Simulation summary

* NaBaP3O9 (P212121): r2SCAN ΔH_f -2.63 eV per atom
* Sn2GePb5 (Pm): r2SCAN min. optical phonon freq. at Γ (imag. as negative) 10.06 cm⁻¹
* BeNiScO4 (Pnma), double counting: following, bands: pbesol, kelvin: 300: PBEsol+DMFT at 300 K magnetic-ion PDOS normalized to the total DOS at the poorer DMFT gap edge (0 when the gap is absent or determined by a wide band) 0.00 %
* ZrMn6GaSn5 (P-6m2): r2SCAN shear modulus 55 GPa, E 131 GPa
* amorphous Si56Ca32Y12 oxide: r2SCAN+rVV10 (remark: a learned potential made the glass; this method failed its lab check; its conductivities tend to be low) κ_AF at 100 K 0.433 W/mK, κ_AF at 150 K 0.580 W/mK, κ_AF at 200 K 0.675 W/mK, κ_AF at 250 K 0.740 W/mK, κ_AF at 400 K 0.851 W/mK, κ_AF at 500 K 0.890 W/mK
* BaSr5Bi4 (C2/m): r2SCAN+rVV10 Fermi-level DOS projected onto Ba 5d orbitals (per eV per Ba atom) 0.020, Fermi-level DOS projected onto Sr 4d orbitals (per eV per Sr atom) 0.020, Fermi-level DOS projected onto Bi 6s orbitals (per eV per Bi atom) 0.001, Fermi-level DOS projected onto Bi 6p orbitals (per eV per Bi atom) 0.036
* FeRu2Ir9 (P4/mmm): r2SCAN shear modulus 220 GPa, E 544 GPa, Poisson's ratio ν 0.24, crystallographic density D_x 19.7 g cm⁻³, bulk modulus B 345 GPa, A^U 0.22
* AgCu4CdSn2Te4Se4 (P-42m): r2SCAN ω_log (r2SCAN) 8.3 meV, λ_ep⟨(ħω)²⟩ with the r²SCAN functional 26 meV²
* KNi2CoO6(0 0 1) (C2/c), no spin: r2SCAN+U (remark: may be polar) surface energy σ 1.06 J/m2
* Bi3S3O2 (I4/mmm), +2.4% biaxial strain in the (001) plane: rVV10 volume 22.2 Å3/atom [expt.: unstrained Bi3S3O2 (I4/mmm): volume = 20.31 Å³/atom (diffraction)]
* Ag2HgGeSe2S2 (Fmm2), electrons as charge carriers: r2SCAN with spin–orbit coupling (remark: The undoped crystal's own electrons and holes change the coefficient by 10 μV/K or more up to 10¹⁸ per cm³ at 600 K and up to 10¹⁹ at 900 K, and the second set's often at heavier doping and lower temperature too. Those values hang on the gap, and on giving electrons and holes the same relaxation time. r2SCAN usually makes a gap too narrow. HSE06 gives these bands a gap of 0.82 eV) peak thermoelectric power factor per relaxation time at 600 K for a thermopower magnitude of 100 μV/K or more 2.7 ×10¹⁰ W/(m K² s), peak thermoelectric power factor per relaxation time at 900 K for a thermopower magnitude of 100 μV/K or more 5.8 ×10¹⁰ W/(m K² s)
* BaCuTeF (P4/nmm), holes: r2SCAN with spin–orbit coupling (remark: The undoped crystal's own electrons and holes change the coefficient by 10 μV/K or more up to 10¹⁸ per cm³ at 900 K, and the second set's often at heavier doping and lower temperature too. Those values hang on the gap, and on giving electrons and holes the same relaxation time. r2SCAN usually makes a gap too narrow. HSE06 gives these bands a gap of 1.72 eV) peak thermoelectric power factor per relaxation time at 600 K for a thermopower magnitude of 100 μV/K or more 12 ×10¹⁰ W/(m K² s)